First-principles data

monoclinic C8H6N3NaO2 [#15]
functional: HSE06
calculated band gap energy E_g of the free-standing monolayer: 4.18 eV

SbP3 [R3]
functional: SevenNet-0 (machine-learned potential)
remark: doubtful: it relaxed to a cell whose proportions differ from the given one's by over 8%
mean atomic volume: 23.9 Å³ per atom

tetragonal Ba1 F5 Pu1 [#123]
functional: r2SCAN+U
number of electrons in occupied 5p states per Ba atom: 5.9
barium 5p band centre (filled states only, valence band top at zero): -12.17 eV
number of electrons in occupied 6d states per Pu atom: 0.9
plutonium 6d band centre (filled states only, valence band top at zero): -6.28 eV
number of electrons in occupied 5f states per Pu atom: 5.2
plutonium 5f band centre (filled states only, valence band top at zero): -0.63 eV

(110)-oriented cubic Mn2 Ni1 Zn1 surface [#225]
functional: r2SCAN
E_surf: 1.57 J m⁻²

rhombohedral C6H12PON3 [#160]
functional: HSE06
calculated direct band gap: 5.59 eV
calculated energy gap including spin-orbit interaction: 5.44 eV

CrVO4-type aluminum phosphate
functional: r2SCAN shifted to the HSE06 gap
long-wavelength refractive index: 1.66
ε_∞: 2.75
RI at 589 nm: 1.67
optical birefringence (λ → ∞): 0.025
birefringence (λ = 589 nm): 0.025
Abbe number: 96
measured: AlPO4 (P3221): electronic permittivity = 2.32 (in the basal plane, optical value quoted from Weber's handbook); AlPO4 (cristobalite type): refractive index = 1.465 (at 589 nm)

triclinic Ca2 Cr1 N3 [#2], electron carriers
functional: r2SCAN+SOC
remark: The undoped crystal's own electrons and holes change the coefficient by 10 μV/K or more up to 10¹⁹ per cm³ at 900 K, and the second set's often at heavier doping and lower temperature too. Those values hang on the gap, and on giving electrons and holes the same relaxation time. r2SCAN usually makes a gap too narrow. HSE06 gives these bands a gap of 2.04 eV
absolute Seebeck coefficient S(T = 900 K) at doping level N = 1e+18 cm⁻³: -434 uV/K
absolute Seebeck coefficient S(T = 900 K) at doping level N = 1e+19 cm⁻³: -546 uV/K
absolute Seebeck coefficient S(T = 900 K) at doping level N = 1e+20 cm⁻³: -366 uV/K
absolute Seebeck coefficient S(T = 900 K) at doping level N = 1e+21 cm⁻³: -173 uV/K

monoclinic Ag1 Ga3 Sc3 [#12]
functional: r2SCAN
calculated energy gap: 0.00 eV

zircon-type hafnium silicate, Ti at the Hf position next to a missing Si atom (Ti_{Hf}–V_{Si})
functional: HSE06
remark: Ti_Hf–v_Si can rearrange into a lower defect
μ_spin(q = -1): 1 μ_B
μ_spin(q = -3): 1 μ_B

tetragonal S1 Te7 Zn8 [#111]
functional: r2SCAN+rVV10
mean atomic volume: 26.9 Å³ per atom

tetragonal F1 Fe1 O3 Sr2 [#107], Ru at the Fe position (Ru_{Fe}), sublattice concentration 1/4
functional: PBEsol
total spin moment per cell: 4 μ_B
largest atomic spin magnetic moment: 3.341 μ_B

rhombohedral Ge3 La8 S1 Se4 [#166]
functional: r2SCAN+rVV10
number of electrons in occupied 5d states per La atom: 2.0
number of electrons in occupied 4f states per La atom: 0.2
occupied La 4f band centre relative to E_F: -2.02 eV
number of electrons in occupied 4s states per Ge atom: 1.3
occupied Ge 4s band centre relative to E_F: -7.59 eV
number of electrons in occupied 4p states per Ge atom: 3.0

Zn2ZrF8 [C2/m]
functional: r2SCAN
calculated energy gap: 5.30 eV

SnO0.061Se1.939 [#164], randomly substituted solid solution
functional: HSE06
calculated energy gap including spin-orbit interaction: 1.26 eV
lowest direct bandgap E_g^dir at the computed k-points: 2.03 eV
calculated bandgap bowing coefficient b: 5.20 eV
bowing parameter with spin-orbit coupling: 4.45 eV

In2CrSe4 [Imma]
functional: r2SCAN+rVV10
11 component of the elastic stiffness tensor in Voigt notation: 83.0 GPa
12 component of the elastic stiffness tensor in Voigt notation: 42.4 GPa
13 component of the elastic stiffness tensor in Voigt notation: 52.5 GPa
22 component of the elastic stiffness tensor in Voigt notation: 100 GPa
23 component of the elastic stiffness tensor in Voigt notation: 61.8 GPa
33 component of the elastic stiffness tensor in Voigt notation: 69.1 GPa

monoclinic Ni1 Pt3 W1 [#15]
functional: r2SCAN
remark: metallic, and in good metals electrons carry most of the heat
bulk/shear modulus ratio: 2.54
longitudinal wave speed c_L: 4.76 km/s
shear sound velocity: 2.42 km/s
average speed of sound: 2.71 km/s
Θ_D: 332 K
minimal lattice thermal conductivity (k_min): 0.90 W m-1 K-1

LaRhPdGe2 [P4/nmm]
functional: r2SCAN
real part ε_1 of the complex permittivity for 633 nm light: -4.6
imaginary relative permittivity (2nk) at 633 nm: 8.7

orthorhombic BaTi4O9 (barium tetratitanate) [#59], C at the O position (C_{O}), Wyckoff position 2b at (0.25, 0.75, 0.16), most favourable chemical potential limit for the defect
functional: r2SCAN with HSE06 band edges
remark: further charges may be stable
defect formation energy ΔH_D,q (q = -2, E_F = E_V): 10.56 eV

IrAuZn2 [Cmmm]
functional: r2SCAN
CIELAB lightness L*: 80
CIE a*: 0.00
CIE 1976 b* coordinate: 7
chroma (C*_ab): 7

triclinic C17H38N4O3 [#1]
functional: r2SCAN+rVV10
m_e*: 9.00 m_e

tetragonal InGaAs2(001) [zincblende (100)] on top of tetragonal ZnP2(001)
functional: r2SCAN+rVV10
interface separation energy: 0.581 J m⁻²
smallest cross-interface atomic separation: 2.46 Å
interface dipole Δ: -0.133 eV

cubic C1 Ho6 Tl2 [#225]
functional: r2SCAN
remark: 4f moments left out; the magnetic order is undecided
magnetic moment per atom: 0.10 Bohr magnetons per atom

tetragonal Al8 Sr1 [#139]
functional: r2SCAN
g(E_F): 0.37 per eV per atom

orthorhombic Ce2 Li1 Rb1 S4 [#63], 300 K
functional: r2SCAN+rVV10
wavenumber below which vibrational modes carry 50% of the heat current: 40 cm-1
wavenumber below which vibrational modes carry 90% of the heat current: 105 cm-1